compound, space group, system, theory, remark, result, experiment
Ba3Ru2O7, I4/mmm, pH: 7, "a Pourbaix diagram (r²SCAN, with tabulated energies of ions and oxides)", -, energy above the Pourbaix hull at pH = 7 and E = 1.23 V 0.38 eV atom⁻¹; atomic fraction lost to dissolution or gas evolution at pH 7 and 1.23 V (excluding O and H) 60 %; volume ratio of oxygen-containing solid products to the parent phase at pH 7 and 1.23 V 0.4, -
indium arsenide, Pbam, -, r²SCAN+rVV10, -, compression modulus 54 GPa, "InAs (zincblende, F-43m): bulk modulus 60 GPa"
MoFe2Ni, I-4m2, -, r2SCAN meta-GGA, -, magnetic moment per atom 0.92 μB per atom, -
Sr2PdPt4As3, P-4m2, -, r2SCAN meta-GGA, -, spectral position of the reflectivity minimum 670 nm; reflectance R(λ_dip) 44 %, -
Zr2ZnN, Cmcm, -, r2SCAN meta-GGA, -, C11 279 GPa; C12 88.8 GPa; C13 85.1 GPa; C22 251 GPa; C23 65.4 GPa; C33 353 GPa, -
LaZn2AlGe(100) surface, P4/nmm, "outermost layer LaZn2AlGe, subsurface LaZn2AlGe", r2SCAN meta-GGA, -, mean in-plane tensile surface stress 1.5 N/m, -
In11Sb3O24, P1, -, r2SCAN meta-GGA, -, "electron density-of-states effective mass 0.21 m_0; CB effective density of states at room temperature 2.4e+18 per cm³; spacing of the two lowest CBs 2.79 eV; mh* 9.2 m_0; m*_DOS,h 11 m_0; effective density of states for holes at room temperature 8.9e+20 per cm³", -
silver sulfide bromide, Cmcm, -, HSE06 hybrid DFT, -, calculated minimum direct band gap 1.36 eV; calculated SOC-corrected band gap 1.30 eV, "Ag3SBr (cubic anti-perovskite, Pm-3m): band gap 0.97 eV (film, photothermal deflection spectroscopy)"
SrCa2Pd2Pt7, R-3m, "neutral Pt vacancy, site 18h at 0.17 0.83 0.25, Pt-rich", r2SCAN meta-GGA, ends as Pd on Pt's site beside a vacancy of Pd, change in net magnetic moment 0.0 Bohr magnetons, -
VNi6Zn5, Cmmm, -, r2SCAN meta-GGA, -, density 8.68 g/cm³, -
scheelite-type ScVO4, I41/a, at 600 K, r2SCAN meta-GGA, -, a-axis lattice thermal conductivity 3.6 W/(m·K); lattice thermal conductivity κl in the b direction 3.6 W/(m·K); phonon thermal conductivity parallel to c 2.7 W/(m·K), -
I41/amd YSi2(001) on P42/nmc HfO2(001), -, -, r²SCAN+rVV10 with HSE06 band edges, this method failed a lab check: a barrier's change between two metals on one substrate, ΦBn 1.44 eV; ΦBp 4.87 eV, -